Measurements on unstrained TiN (Fm-3m) find a volume of 9.49 Å³/atom (diffraction).
Q: What does GFN1-xTB (tight binding) give for rock-salt TiN (Fm-3m) (+2.4% uniaxial strain along [111])?
A: The volume is 9 Å³ per atom.

Q: What does DFT-PBE give for RuIr (P4/mmm)?
A: The density of states within about 0.4 eV of the Fermi level is 0.972 states/eV per atom and the energy of mixing from Ir and Ru in the Fm-3m structure is -92.23 meV/atom.

Task: estimate the DFT (r2SCAN) result for Zn2InTe2Cl3 (C2).
Answer: volume 31 Å³ per atom

In experiments on ZnO (F-43m), the band gap is 3.27 eV (zinc blende).
Q: What does hybrid DFT (HSE06) give for ZnO (F4̄3m)?
A: The calculated band gap is 2.4 eV.

Q: What does hybrid DFT (HSE06) give for Cs₂TlBiF₆ (Fm3̄m)?
A: The calculated band gap is 3.8 eV.

Task: estimate the DFT-PBE result for L10 NiCu.
Answer: volume 11 Å³ per atom

Q: What does DFT-PBEsol give for L10 AuCu?
A: The lowest optical phonon at the zone centre (negative if imaginary) is 156.2 cm⁻¹.

Task: estimate the DFT (r2SCAN) result for Li4WO5 (I4/m).
Answer: density 5.56 g/cm³, energy above competing phases 39 meV/atom and cohesive energy 5.20 eV/atom